Crystal	Symmetry	System	lab value	Functional	Remark	Result
Ca2Ni2Sn	Immm	-	-	r²SCAN	-	real permittivity ε′ at 633 nm -4.3; imaginary part of the dielectric function at 633 nm 13
EuIO2Sb	Cmcm, #63	-	-	HSE06	-	calculated band gap 2.2 eV
Ru3Nb on amorphous HfSiO4	-	-	-	r2SCAN with HSE06 band edges	a learned potential made the glass; doubtful	Schottky barrier to the valence band 4.255 eV
TaNb3As2P2	Cm	-3.6% biaxial strain in the (001) plane, other dimensions held	-	r²SCAN	-	lowest zone-centre optic mode frequency (negative when imaginary) 145.1 1/cm
Ti2Zn	P6_3/mmc, #194	with the lattice vectors of Ti2Al	-	HISS	doubtful: the cells may be in different spin or electronic states, so their differences needn't come from the stated change	net spin moment 0.7 Bohr magnetons per atom
Fe4Rh5Pt	P4/mmm	-	-	r²SCAN	-	mean atomic volume 14 Å³ per atom
Zr2Pd3	I4/mmm	-	-	r²SCAN	-	imaginary part of the interband dielectric function at 3 eV 13; imaginary part of the interband dielectric function at 5 eV 13
Au2Ta	P6_3/mmc, #194	-	-	optPBE-vdW	-	calculated band gap 0.0 eV
M'-type O4TaY	-	-	formation enthalpy -2067 kJ/mol (M' monoclinic, powder, 298 K, oxide melt solution calorimetry with literature oxide enthalpies)	PBEsol	-	formation energy from the elements -3.4 eV atom⁻¹
BiP2Se3Y6	C2/m, #12	-	-	r2SCAN+rVV10	-	real permittivity ε′ at 633 nm 4.0; imaginary part of the dielectric function at 633 nm 4.0
AsCa2ClMg2Te2	Imm2, #44	-	-	HSE06	-	calculated direct band gap 2.125 eV
Ta3Nb3Rh2	Pmm2	-	-	r²SCAN	-	Ta 5d partial density of states at the Fermi level per eV per Ta atom 0.40; Nb 4d partial density of states at the Fermi level per eV per Nb atom 0.49; Rh 4d partial density of states at the Fermi level per eV per Rh atom 0.34
UCoSi2	Cmcm	-	-	r²SCAN	-	Si 3p electron count per atom (filled states) 2.7; occupied Si 3p band center relative to the Fermi level -3.57 eV
SrBiPaO2	I4mm	-	-	r²SCAN	-	formation energy from the elements -2.7 eV atom⁻¹
MgO	P6_3mc, #186	-	MgO (phase not stated): bulk modulus 156 GPa (isothermal, Murnaghan fit to 94.1 GPa, diamond anvil compression)	r²SCAN	-	pressure derivative of the band gap 45.5 meV/GPa; calculated change in band gap per unit volumetric strain -5.72 eV; calculated hydrostatic deformation potential of the lowest direct gap (dE/d ln V) -5.72 eV; K 126 GPa
AsFLaRh	P4/nmm, #129	-	-	r²SCAN	-	L* 72; colour parameter a* 3; CIELAB b* -6; CIELAB chroma C* 7